First-principles data

Mn2VGa (Fm-3m) was studied in r2SCAN, where its distance to the convex hull equals 0.0 meV/atom, its cohesive energy (E_coh) equals 3.80 eV/atom, its density of states at the Fermi level equals 0.49 per eV per atom, its Sommerfeld constant without mass enhancement equals 4.64 mJ/(mol K²) and its ρ equals 6.91 g/cm^3.
Within a learned potential, harmonic, at constant volume, without any electrons' part, on a structure that the potential relaxed and DFT didn't, triclinic Li4Mn2Ti3V3O16 (P1, No. 1) is found to have a harmonic heat capacity at 298 K by a learned potential of 507 J/(mol K).
Within r2SCAN, tetragonal ZrTi2Co (P4/mmm, No. 123) is found to have a distance to the convex hull of 65 meV/atom, a cohesive energy (E_coh) of 5.09 eV/atom, a density of states at the Fermi level of 0.91 per eV per atom, a Sommerfeld constant without mass enhancement of 8.52 mJ/(mol K²) and a ρ of 6.15 g/cm^3.
Within PBEsol+DMFT, rhombohedral MoB3 (molybdenum triboride) (R-3m, No. 166) is found to have a Sommerfeld constant of 1.180 mJ/(mol K²).
cubic YFe4P12 (Im-3, No. 204) was studied in r2SCAN, where its distance to the convex hull equals 31 meV/atom, its cohesive energy (E_coh) equals 4.27 eV/atom, its density of states at the Fermi level equals 0.37 per eV per atom, its Sommerfeld constant without mass enhancement equals 15.0 mJ/(mol K²) and its ρ equals 4.87 g/cm^3. Experiment gives it a Sommerfeld coefficient of 27 mJ/(mol K²) (filled skutterudite).
cubic NbAl3 (niobium trialuminide) (Pm-3m, No. 221) was studied in PBEsol, where its lowest Γ-point phonon frequency excluding acoustic modes (imaginary reported as negative) equals 216.2 cm-1, its average linear thermal expansion coefficient at 300 K equals 12.41 ppm/°C, its Grüneisen γ(300 K) equals 2.012, its constant-pressure heat capacity at 300 K equals 92.44 J/(mol K) and its 298.15 K entropy equals 103.00 J/(mol K).
Within r2SCAN, cubic AgIn7 (Fm-3m, No. 225) is found to have a cohesive energy (E_coh) of 2.43 eV/atom, a density of states at the Fermi level of 0.39 per eV per atom, a Sommerfeld constant without mass enhancement of 7.36 mJ/(mol K²) and a ρ of 7.58 g/cm^3.
monoclinic Ca2Ru3O10 (C2/m, No. 12) was studied in PBEsol+DMFT, where its Sommerfeld constant equals 32.67 mJ/(mol K²).
tetragonal MnPd7As2Te2 (I4/mmm, No. 139) was studied in r2SCAN, where its distance to the convex hull equals 45 meV/atom, its cohesive energy (E_coh) equals 3.89 eV/atom, its density of states at the Fermi level equals 0.38 per eV per atom, its Sommerfeld constant without mass enhancement equals 10.7 mJ/(mol K²), its ρ equals 8.83 g/cm^3 and its formation energy with SOC equals -0.371 eV/atom.
Within PBEsol+DMFT, VMoTaO6 (P42nm) (remark: not the ground state) is found to have a Sommerfeld constant of 18.504 mJ/(mol K²).
Within r2SCAN, tetragonal Y4Cu3O4S4 (I-42m, No. 121) is found to have a distance to the convex hull of 64 meV/atom, a cohesive energy (E_coh) of 5.79 eV/atom, a density of states at the Fermi level of 0.40 per eV per atom, a Sommerfeld constant without mass enhancement of 14.1 mJ/(mol K²) and a ρ of 5.15 g/cm^3.
Within r2SCAN, Sr2Ag4In3Al (P-4m2) is found to have a distance to the convex hull of 68 meV/atom, a cohesive energy (E_coh) of 2.88 eV/atom, a density of states at the Fermi level of 0.53 per eV per atom, a Sommerfeld constant without mass enhancement of 12.6 mJ/(mol K²) and a ρ of 6.62 g/cm^3.
hexagonal Ta5Ge3B (P63/mcm, No. 193) was studied in r2SCAN, where its distance to the convex hull equals 12 meV/atom, its cohesive energy (E_coh) equals 6.90 eV/atom, its density of states at the Fermi level equals 0.43 per eV per atom, its Sommerfeld constant without mass enhancement equals 9.09 mJ/(mol K²), its ρ equals 13.81 g/cm^3 and its formation energy with SOC equals -0.502 eV/atom.
trigonal TaNbC (P31m, No. 157) was studied in PBEsol+DMFT, where its Sommerfeld constant equals 2.301 mJ/(mol K²).
amorphous La34Al6O60 was studied in r2SCAN+rVV10 (remark: a learned potential made the glass), where its phonon entropy Sph (T = 300 K) equals 3.05 k_B per atom and its ZPE equals 53.4 meV/atom.
Within r2SCAN, tetragonal Mg2Pt (I4/mcm, No. 140) is found to have a distance to the convex hull of 0.0 meV/atom, a cohesive energy (E_coh) of 3.77 eV/atom, a density of states at the Fermi level of 0.23 per eV per atom, a Sommerfeld constant without mass enhancement of 1.65 mJ/(mol K²), a ρ of 7.21 g/cm^3 and a formation energy with SOC of -0.718 eV/atom. Measurements on it find a formation enthalpy of -196 kJ/mol (at 298 K, by solution calorimetry).